First-principles data

* Rh6Sn3B2Bi2 in P-62m, No. 189: r²SCAN states at Fermi level with spin-orbit coupling 0.38 per eV per atom
* Pt5In in Cmmm, No. 65: r²SCAN (remark: metallic, and in good metals electrons carry most of the heat) bulk over shear modulus 3.95, longitudinal sound speed 4.06 km/s, transverse sound speed 1.77 km/s, mean sound speed 2.00 km/s, Debye temperature 236 K, minimum lattice thermal conductivity 0.67 W/(m K)
* AgTiO2F in Ima2, No. 46: r²SCAN hole self-trapping energy 0.60 eV, depth of the self-trapped hole's level 1.55 eV
* KZnCrF6 in P-31c, at 300 K: r2SCAN+U lattice thermal conductivity within one 100 nm grain (a) 2.4 W/(m K), lattice thermal conductivity within one 100 nm grain (b) 2.4 W/(m K), lattice thermal conductivity within one 100 nm grain (c) 0.84 W/(m K)
* amorphous (La2O3)0.37(HfO2)0.63: r2SCAN+rVV10 (remark: a learned potential made the glass; this method failed its lab check; its conductivities tend to be low) Allen-Feldman thermal conductivity (100 K) 0.406 W/(m K), Allen-Feldman thermal conductivity (150 K) 0.537 W/(m K), Allen-Feldman thermal conductivity (200 K) 0.629 W/(m K), Allen-Feldman thermal conductivity (250 K) 0.692 W/(m K), Allen-Feldman thermal conductivity (400 K) 0.786 W/(m K), Allen-Feldman thermal conductivity (500 K) 0.813 W/(m K)
* Cu2In3 in P-3m1, No. 164: BEEF-vdW lowest optical phonon at the zone centre (negative if imaginary) 61.68 cm⁻¹
* CuTa2O6 in P-1, No. 2: r²SCAN energy above hull 62 meV/atom, cohesive energy 6.61 eV/atom, density 7.75 g/cm³, formation energy with spin-orbit coupling -2.510 eV/atom
* Zr3GeN in Cmcm, No. 63, compare: mixture: GGA-PBEsol volume in PBEsol 16.46 Å³ per atom, formation energy in PBEsol -1.306 eV per atom
* cubic magnesium selenide (100) on a cubic lanthanum oxide (110) substrate: r2SCAN+rVV10 work of separation 0.798 J/m², shortest distance across 1.92 Å, interface dipole 1.79 eV
* zinc-blende GaAs in F-43m, N on As's site next to a vacancy of As: HSE (remark: N_As–v_As can rearrange into a lower defect; v_As can rearrange into a lower defect) binding energy (positive if they attract) (N_As(0) + v_As(+3) → N_As–v_As(+3)) 0.20 eV, binding energy (positive if they attract) (N_As(0) + v_As(+1) → N_As–v_As(+1)) 0.17 eV, binding energy (positive if they attract) (N_As(0) + v_As(-1) → N_As–v_As(-1)) 0.21 eV
* Cs2TaSeBr5 in I4mm, No. 107: r2SCAN+rVV10 mean Bader basin volume (Cs) 36.3 Å³, mean Bader basin volume (Ta) 12.8 Å³, mean Bader basin volume (Se) 36.7 Å³, mean Bader basin volume (Br) 36.2 Å³
* Pb8Te in I4/mmm, No. 139, (301) face: r²SCAN surface energy 0.26 J/m²
* L21 ZrCu2In: rMS-RPBEl volume 16.3 Å³ per atom; vs measured: volume = 16.15 Å³/atom (diffraction)
* ScGa2AlN4 in I-4: r²SCAN hole mass (harmonic mean over directions) 2.661 m_e
* NbVB3 in Cmcm, No. 63: r²SCAN theoretical band gap 0.00 eV
* Cr4Se3S3 in R3, No. 146: r²SCAN bulk modulus 67 GPa
* rhombohedral LaAlO3 in R-3c, No. 167, H interstitial, in the growth that favours it most: r2SCAN with HSE06 band edges (remark: further charges may be stable) formation energy with Fermi level at valence band top (charge +1) -0.81 eV, formation energy with Fermi level at valence band top (charge -1) 7.58 eV
* PbIn2UBr8 in P-1, No. 2: HSE theoretical least direct gap 2.13 eV
* MgZn2Cl6 in C2/m, No. 12, on the lattice of MgCd2Cl6: r2SCAN+D3(BJ) lowest optical phonon at the zone centre (negative if imaginary) 56.81 cm⁻¹
* BaAl4S7 in Pmn21: r²SCAN rms displacement at 298 K (Ba, a) 0.167 Å, rms displacement at 298 K (Ba, b) 0.158 Å, rms displacement at 298 K (Ba, c) 0.168 Å, rms displacement at 298 K (Al, a) 0.098 Å, rms displacement at 298 K (Al, b) 0.101 Å, rms displacement at 298 K (Al, c) 0.101 Å
* Ga3InAs2Sb2 in Pmm2, No. 25: GGA-PBEsol shear modulus (Hill average) 28.92 GPa, Young's modulus (Hill average) 73.89 GPa, Poisson's ratio (Hill average) 0.277, Vickers hardness (empirical estimate) 4.368 GPa, longitudinal speed of sound in a polycrystal 4.126 km/s, transverse speed of sound in a polycrystal 2.291 km/s
* SrAg2Sn2 in I4/mmm: r²SCAN mean Bader charge (Sr) 1.42 e, mean Bader charge (Ag) -0.39 e, mean Bader charge (Sn) -0.32 e
* CaNi2P2 in I4/mmm, No. 139: r²SCAN plasma energy (a) 4.4 eV, plasma energy (c) 5.3 eV
* Y2Cr2C3 in C2/m, neutral C vacancy, C-rich: r²SCAN formation energy 1.42 eV
* Hf2VMoGa2 in P-4m2, No. 115: GGA-PBEsol lowest optical phonon at the zone centre (negative if imaginary) 94.03 cm⁻¹
* amorphous Zr50La34Ge16 oxide: r2SCAN+rVV10 (remark: a learned potential made the glass) density 5.633 g/cm³, Young's modulus 112.103 GPa, mean coordination of the cations 6.401, mean bond length 2.250 Å, formation energy -3.405 eV/atom
* cubic GaMo4S8: rev-vdW-DF2 formation energy -0.86 eV per atom
* Co2Si on AlGaSb2(001): r2SCAN with HSE06 band edges (remark: this method failed a lab check: a barrier's change between two contacts on one III–V crystal; this method failed a lab check: a barrier's change between two nitrides or other such compounds on Si or Ge) electron barrier 0.50 eV, hole barrier 0.34 eV
* NaMgBO3 in C2/c, No. 15, conduction electrons: HSE06 with spin–orbit coupling Seebeck coefficient at 300 K (doping 1e+18 per cm³) -398 μV/K, Seebeck coefficient at 300 K (doping 1e+19 per cm³) -208 μV/K, Seebeck coefficient at 300 K (doping 1e+20 per cm³) -65 μV/K
* Cr3Si-type V3Ni: LDA density of states within about 0.2 eV of the Fermi level 1.452 states/eV per atom
* Li5FeO4 in Pbca: r2SCAN+U shifted to the HSE06 gap refractive index at 589 nm (along a) 1.80, refractive index at 589 nm (along b) 1.76, refractive index at 589 nm (along c) 1.77
* Mg2CoBr6 in P-31m: r2SCAN+U+rVV10 electron density of states mass 7.4 m_e, effective density of conduction states at 300 K 5.1e+20 per cm³, distance to the next conduction band of its spin 0.53 eV, hole mass 7.8 m_e, hole density of states mass 17 m_e, effective density of valence states at 300 K 1.7e+21 per cm³